1. trigonal NTaTi (space group P3m1): PBEsol with spin–orbit coupling ωp (E ∥ a) 2.7 eV, c-axis plasma frequency 3.5 eV
2. tetragonal Ge2InSm2 (space group P4/mbm): r2SCAN meta-GGA plasma energy ħω_p 3.5 eV, r.m.s. band velocity at the Fermi level 0.52 ×10⁶ m/s, density of states at the Fermi level for both spins 0.41 per eV per atom, electron–phonon coupling constant λ 0.54, transport electron-phonon coupling constant 0.55, median phonon energy weighted by α_tr²F(ω)/ω 11 meV
3. rhombohedral CuIr3 (space group R-3m): PBEsol with spin–orbit coupling plasma energy ħω_p 6.8 eV, r.m.s. band velocity at the Fermi level 0.56 ×10⁶ m/s, density of states at the Fermi level for both spins 0.77 per eV per atom, electron–phonon coupling constant λ 0.32, transport electron-phonon coupling constant 0.35, median phonon energy weighted by α_tr²F(ω)/ω 18 meV
4. hexagonal Al5W (space group P6_322): PBEsol with spin–orbit coupling plasma energy ħω_p 3.9 eV, r.m.s. band velocity at the Fermi level 0.73 ×10⁶ m/s, density of states at the Fermi level for both spins 0.16 per eV per atom, electron–phonon coupling constant λ 0.16, transport electron-phonon coupling constant 0.16, median phonon energy weighted by α_tr²F(ω)/ω 26 meV
5. trigonal La2O3Y (space group P-3m1): r2SCAN meta-GGA plasma energy ħω_p 4.7 eV, r.m.s. band velocity at the Fermi level 0.53 ×10⁶ m/s, density of states at the Fermi level for both spins 0.48 per eV per atom, electron–phonon coupling constant λ 0.92, transport electron-phonon coupling constant 1.00, median phonon energy weighted by α_tr²F(ω)/ω 15 meV
6. MnP-type NiSi (space group Pnma): r2SCAN meta-GGA plasma energy ħω_p 5.4 eV, r.m.s. band velocity at the Fermi level 0.74 ×10⁶ m/s, density of states at the Fermi level for both spins 0.25 per eV per atom, electron–phonon coupling constant λ 0.23, transport electron-phonon coupling constant 0.26, median phonon energy weighted by α_tr²F(ω)/ω 23 meV; vs measured: plasma energy 3.8 eV (Drude fit to optical constants)
7. LaRhIn (space group P-62m): r2SCAN meta-GGA plasma energy ħω_p 3.2 eV, r.m.s. band velocity at the Fermi level 0.35 ×10⁶ m/s, density of states at the Fermi level for both spins 0.78 per eV per atom, electron–phonon coupling constant λ 0.78, transport electron-phonon coupling constant 0.84, median phonon energy weighted by α_tr²F(ω)/ω 8.7 meV
8. tetragonal N4OTi8 (space group P-4m2): r2SCAN meta-GGA plasma energy ħω_p 2.9 eV, r.m.s. band velocity at the Fermi level 0.25 ×10⁶ m/s, density of states at the Fermi level for both spins 0.60 per eV per atom, electron–phonon coupling constant λ 0.68, transport electron-phonon coupling constant 0.71, median phonon energy weighted by α_tr²F(ω)/ω 26 meV
9. tetragonal InIr4MgSc2 (space group P4/mmm): r2SCAN meta-GGA plasma energy ħω_p 5.3 eV, r.m.s. band velocity at the Fermi level 0.74 ×10⁶ m/s, density of states at the Fermi level for both spins 0.32 per eV per atom, electron–phonon coupling constant λ 0.14, transport electron-phonon coupling constant 0.14, median phonon energy weighted by α_tr²F(ω)/ω 14 meV
10. tetragonal Ir3Ti4W (space group I4/mmm): r2SCAN meta-GGA ωp (E ∥ a) 4.4 eV, c-axis plasma frequency 3.0 eV
11. tetragonal Nb3S2 (space group I4/mmm): r2SCAN meta-GGA ωp (E ∥ a) 5.0 eV, c-axis plasma frequency 1.5 eV